{"compound": "monoclinic Ho2Si4CN6", "space_group": "P21/c", "method": "r2SCAN", "Pugh's ratio B/G": 1.65, "longitudinal wave velocity [km/s]": 7.44, "sound velocity v_T (shear mode) [km/s]": 4.30, "mean sound speed [km/s]": 4.78, "Debye temp. [K]": 629, "minimum lattice thermal conductivity κ_min [W/(m K)]": 1.7}
{"compound": "rhombohedral Ge2SiI6", "space_group": "R-3", "method": "HSE06", "calculated band-gap energy [eV]": 2.4}
{"compound": "SnGe", "space_group": "F-43m", "method": "r2SCAN", "density of states at the Fermi level with spin-orbit coupling [per eV per atom]": 0.001}
{"compound": "hexagonal Ti3FeRh2Al3", "space_group": "P-62m", "method": "r2SCAN", "electron occupation of the 3d subshell per titanium atom": 2.9, "barycentre of the filled part of the Ti 3d band referenced to the Fermi energy [eV]": -2.31, "electron occupation of the 3d subshell per iron atom": 6.9, "barycentre of the filled part of the Fe 3d band referenced to the Fermi energy [eV]": -2.37, "electron occupation of the 4d subshell per rhodium atom": 8.4, "barycentre of the filled part of the Rh 4d band referenced to the Fermi energy [eV]": -3.19}
{"compound": "non-crystalline O66.67Hf33.33", "system": "C_O defect, site-averaged", "method": "HSE06", "remark": "this method missed its lab check; a learned potential made the glass", "vertical charge transition level above the VBM, charge -1 to 0 [eV]": 1.41, "vertical defect level below E_c, charge state -1 to 0 [eV]": 4.21, "vertical charge transition level above the VBM, charge -1 to -2 [eV]": 4.28, "vertical defect level below E_c, charge state -1 to -2 [eV]": 1.34, "vertical charge transition level above the VBM, charge -2 to -1 [eV]": 2.17, "vertical defect level below E_c, charge state -2 to -1 [eV]": 3.44}
{"compound": "YCoC", "space_group": "P42/mmc", "system": "at 600 K", "method": "r2SCAN", "median velocity of phonons carrying heat along the best-conducting direction [km/s]": 2.6, "median lifetime of phonons carrying heat along the best-conducting direction [ps]": 8.5}
{"compound": "orthorhombic Al6P5As", "space_group": "C222", "method": "LDA", "effective mass of electrons [m_e]": 0.31}
{"compound": "Ca3In2Sn4", "space_group": "C2/m", "method": "r2SCAN", "resistivity–mean free path product along the worst axis [×10⁻¹⁶ Ω m²]": 188}
{"compound": "monoclinic Cd2Ga3AlIn2", "space_group": "C2/m", "method": "HSE06", "enthalpy of formation [eV/atom]": 0.1}
{"compound": "orthorhombic IrSn3Pb", "space_group": "Aem2", "method": "PBEsol", "average volume per atom [Å^3/atom]": 23}
{"compound": "rhombohedral K4HgSb2", "space_group": "R-3m", "system": "T = 300 K", "method": "r2SCAN+rVV10", "lattice thermal conductivity κ_L [W/(m K)]": 0.90, "isotopically pure κ_ph [W/(m K)]": 0.90, "lattice thermal conductivity at a grain size of 100 nm [W/(m K)]": 0.69, "phononic thermal diffusivity [mm²/s]": 0.95, "ρc_v [MJ/(m³ K)]": 0.94, "heat-capacity-weighted mean anharmonic linewidth relative to frequency (%)": 3.7}
{"compound": "orthorhombic Li2Pd3Au7", "space_group": "Fmmm", "method": "the Boltzmann equation for a metal (on r2SCAN's electron-phonon coupling, with PBEsol's spin-orbit correction)", "electron mean free path λ at 300 K (r2SCAN, with any SOC correction) [nm]": 20.7, "electron-phonon resistivity ρ_e-ph at T = 300 K [μΩ cm]": 6.72, "ρ(300 K) for 8 nm × 8 nm wire (r2SCAN, SOC-corrected where applicable) [μΩ cm]": 15.7, "Drude momentum relaxation time of electrons at 300 K in r2SCAN, with any spin-orbit coupling correction included [fs]": 24.6, "resistivity along the most resistive direction divided by that along the least resistive (r²SCAN, any spin-orbit correction included)": 1.46, "phonon-limited resistivity at 300 K along the most conductive direction (r2SCAN, with any spin-orbit correction) [μΩ cm]": 6.00}
{"compound": "Cr2Al", "space_group": "P-3m1", "method": "r2SCAN", "Drude plasma energy ħΩ_p [eV]": 0.63, "rms Fermi velocity ⟨v_F²⟩^(1/2) [×10⁵ m/s]": 2.16, "interconnect figure of merit ρλ [×10⁻¹⁶ Ω m²]": 306, "ħω_p,min [eV]": 0.62, "maximum plasma frequency [eV]": 0.63, "ρλ along the most favorable axis [×10⁻¹⁶ Ω m²]": 287}
{"compound": "Ga2BiP", "space_group": "I-42d", "method": "HSE06", "calculated direct band gap [eV]": 0.44}
{"compound": "orthorhombic Sr2ZnScO5", "space_group": "Cmc21", "method": "r2SCAN", "crystal density [g/cm³]": 5.07}
{"compound": "wurtzite GaN", "system": "Ru_i defect", "method": "r2SCAN with HSE06 band edges", "charge-state transition level (+3/+2) referenced to the VBM [eV]": 0.15, "charge-state transition level (+3/+2) under the CBM [eV]": 3.05, "charge-state transition level (+2/+1) referenced to the VBM [eV]": 2.40, "charge-state transition level (+2/+1) under the CBM [eV]": 0.80, "charge-state transition level (+1/0) referenced to the VBM [eV]": 2.59, "donor ionization energy (+1/0) [eV]": 0.61}
{"compound": "tetragonal CuGaTe2(110) grown on cubic CdSe(110)", "method": "r2SCAN+rVV10 with HSE06 band edges", "remark": "this method missed its lab check", "ΔE_c (film relative to the substrate) [eV]": 0.88}
{"compound": "tetragonal Ba2TlSbO6", "space_group": "I4/m", "method": "HSE06", "minimum optical phonon frequency ω_min at the Γ point (imaginary modes negative) [cm-1]": 29.02}
{"compound": "Mg2TiTa2O8", "space_group": "C2/c", "method": "r2SCAN+U", "electron occupation of the 3d subshell per titanium atom": 2.4, "normalized first moment of the occupied Ti 3d projected density of states about the VBM [eV]": -1.53, "electron occupation of the 5d subshell per tantalum atom": 2.4, "normalized first moment of the occupied Ta 5d projected density of states about the VBM [eV]": -7.32, "electron occupation of the 2p subshell per oxygen atom": 5.1, "normalized first moment of the occupied O 2p projected density of states about the VBM [eV]": -6.02}
{"compound": "NiAs-type PtSn", "space_group": "P63/mmc", "system": "on the r2SCAN structure", "method": "RPA", "E_coh [eV/atom]": 5.08}
{"compound": "monoclinic BiCdS2Br", "space_group": "C2/m", "system": "V_S defect, 4i site at (0.36, 0, 0.95), under the growth conditions most favorable for the defect", "method": "r2SCAN with HSE06 band edges", "remark": "further charges may be stable", "formation energy (E_F = E_g/2) [eV]": 0.80}
{"compound": "tetragonal RbBr2F11", "space_group": "I4/mcm", "method": "r2SCAN", "r2SCAN gap without SOC [eV]": 3.54}
{"compound": "trigonal LiCrS2", "space_group": "P-3m1", "method": "r2SCAN", "max. atomic-sphere spin moment m_s [μ_B]": 2.72, "measured": "ordered moment 2.26 μB (for Cr, by neutron scattering)"}
{"compound": "orthorhombic ZrO2", "space_group": "Pnma", "method": "r2SCAN", "mean force-constant self-term for Zr [N/m]": 360, "mean force-constant self-term for O [N/m]": 217}
{"compound": "monoclinic CsAsIF3", "space_group": "C2/m", "method": "r2SCAN", "principal EFG component V_zz at the Cs site [×10²¹ V/m²]": 2.90, "asymmetry parameter η of the Cs EFG tensor": 0.92, "magnitude of e²qQ/h at the Cs site [MHz]": 0.240, "max. NQR freq. (Cs) [MHz]": 0.047, "principal EFG component V_zz at the As site [×10²¹ V/m²]": -23.2, "asymmetry parameter η of the As EFG tensor": 0.04}
{"compound": "rhombohedral Al7P2BiSb4", "space_group": "R3m", "method": "r2SCAN", "average volume per atom [Å^3/atom]": 27}
{"compound": "rhombohedral In6IrO12", "space_group": "R-3", "system": "(10-11) face, top layer InO2, then In, from the bulk band edges", "method": "r2SCAN", "surface EA [eV]": 5.6}
{"compound": "ErBiW2O9", "space_group": "Pnma", "method": "r2SCAN", "hole mass parallel to the c-axis [m_e]": 2.4, "m*_h,b [m_e]": 3.4}
{"compound": "monoclinic Ba2SrUO6", "space_group": "P21/c", "method": "r2SCAN", "rigidity modulus [GPa]": 41.1, "elastic modulus (E) [GPa]": 108, "Poisson's ratio ν": 0.32, "crystal density [g/cm³]": 6.63, "bulk modulus [GPa]": 97.4, "universal anisotropy factor A_U": 0.14}
{"compound": "orthorhombic Ag5VS4F2", "space_group": "Amm2", "method": "r2SCAN with spin–orbit coupling", "remark": "The undoped crystal's own electrons and holes change the coefficient by 10 μV/K or more up to 10¹⁹ per cm³ at 600 K and up to 10²⁰ at 900 K, and the second set's often at heavier doping and lower temperature too. Those values hang on the gap, and on giving electrons and holes the same relaxation time. r2SCAN usually makes a gap too narrow. HSE06 gives these bands a gap of 1.10 eV", "intrinsic Seebeck coefficient along the c axis at 300 K [μV K⁻¹]": -84, "intrinsic Seebeck coefficient along the c axis at 600 K [μV K⁻¹]": -16, "intrinsic Seebeck coefficient along the c axis at 900 K [μV K⁻¹]": 1}
{"compound": "V2AlN", "space_group": "R-3m", "system": "neutral Al vacancy, 28-atom cell, from the pure elements", "method": "MACE-MPA-0 (machine-learned potential)", "E_form [eV]": 1.7}
{"compound": "Ag2SnAsS4", "space_group": "P1", "method": "optB88-vdW", "density of states N(E) averaged over approximately E_F ± 0.4 eV [states/eV per atom]": 0.387}